TaSnS₂ (space group P6₃/mmc) was studied in DFT-r2SCAN, where its volume equals 21.0 Å³ per atom. As measured, TaSnS2 (P63/mmc) has a volume of 20.49 Å³/atom (diffraction).
Within DFT (LDA), Ga₂TeS (space group P4/mmm) (at 3 GPa) is found to have a volume of 20.1 Å³ per atom.
Within r2SCAN+U, a random mixed crystal of LaTiₓCo₁₋ₓO₃ (x = 0.25) (space group Pnma) is found to have a volume of 12.1 Å³ per atom.
AlNb2GaSb2 (space group P-4m2) was studied in DFT-PBEsol, where its volume equals 19.0 Å³ per atom.